At the DFT-PBEsol level, Cu2CdGeSe2S2 (P1) shows a bulk elastic modulus of 72 GPa.
At the DFT (r2SCAN) level, Sr3FeN3 (P6_3/m) shows a bulk elastic modulus of 61 GPa.
At the DFT (r2SCAN) level, Ti2ZnN (R-3m) shows a bulk elastic modulus of 151 GPa.
According to DFT (r2SCAN), CrFe11Si4 (R-3m) has a bulk elastic modulus of 187 GPa.
At the SevenNet-0 (machine-learned potential) level, RbAuICl (R3m) shows a bulk elastic modulus of 6 GPa.
According to PET-OMat-S (machine-learned potential), Mn2FePt2CoAl2 (P-4m2) has a bulk elastic modulus of 186 GPa.
According to DFT (r2SCAN), Sr4IrO6 (R-3c) has a bulk elastic modulus of 106 GPa.
At the SevenNet-0 (machine-learned potential) level, SrPt3Zn2 (P6/mmm) shows a bulk elastic modulus of 133 GPa.
At the DFT (r2SCAN) level, SmRh (Pm-3m) shows a bulk elastic modulus of 110 GPa.
According to r2SCAN+U, Sr3CuMnO6 (C2/c) has a bulk elastic modulus of 112 GPa.
According to SevenNet-0 (machine-learned potential), TaNbAs2O10 (Amm2) has a bulk elastic modulus of 87 GPa.
According to DFT (LDA), CsMgSbBr6 (P312) has a bulk elastic modulus of 17 GPa.
At the r2SCAN+rVV10 level, BaBi2F12 (P1) shows a bulk elastic modulus of 22 GPa.
According to rigid-ion Morse (force field), MgZnGe2O6 (R3) has a bulk elastic modulus of 189 GPa.
At the r2SCAN+rVV10 level, C8H10BLiO10 (P-1) shows a bulk elastic modulus of 12 GPa.
According to r2SCAN+rVV10, BaLaAuS3 (Cmcm) has a bulk elastic modulus of 55 GPa.
At the DFT-PBEsol level, VMoO5 (vanadyl molybdate) (Cm) shows a bulk elastic modulus of 99 GPa.
At the DFT-PBEsol level, ScCuGa2 (Cmcm) shows a bulk elastic modulus of 106 GPa.
At the DFT (r2SCAN) level, HfMoZn4 (F-43m) shows a bulk elastic modulus of 153 GPa.
At the PET-OMat-S (machine-learned potential) level, Al6BSb7 (R3m) shows a bulk elastic modulus of 52 GPa.
According to DFT (r2SCAN), dhcp cobalt metal has a bulk elastic modulus of 223 GPa. In experiments on Co (hcp, P63/mmc), the bulk modulus is 191.4 GPa.
According to DFT (r2SCAN), Cu8Ge3 (C2/m) has a bulk elastic modulus of 136 GPa.
According to DFT (r2SCAN), CuGeAs2 (I-42d) has a bulk elastic modulus of 76 GPa.
At the DFT (r2SCAN) level, MnP-type nickel monosilicide shows a bulk elastic modulus of 181 GPa. When it is measured, the bulk modulus is 165 GPa (powder, 300 K, synchrotron X-ray diffraction in a diamond anvil cell).
At the DFT (r2SCAN) level, ScAlF6 (R-3) shows a bulk elastic modulus of 21 GPa.
According to DFT (r2SCAN), Ti3Cu4Si4 (Immm) has a bulk elastic modulus of 155 GPa.
At the DFT (r2SCAN) level, V4Mn3Co (Pmmm) shows a bulk elastic modulus of 95 GPa.
According to DFT (r2SCAN), D024 TiNi3 has a bulk elastic modulus of 214 GPa.
According to DFT (r2SCAN), Nb6RhPd (Pm-3) has a bulk elastic modulus of 204 GPa.
According to DFT-PBEsol, YScAg2 (P4/mmm) has a bulk elastic modulus of 82 GPa.
According to DFT (r2SCAN), GdRuO4 (Pc) has a bulk elastic modulus of 159 GPa.
At the DFT (r2SCAN) level, InSbSe2 (P4/mmm) (remark: doubtful: the cell is unstable against strain in DFT) shows a bulk elastic modulus of 60 GPa.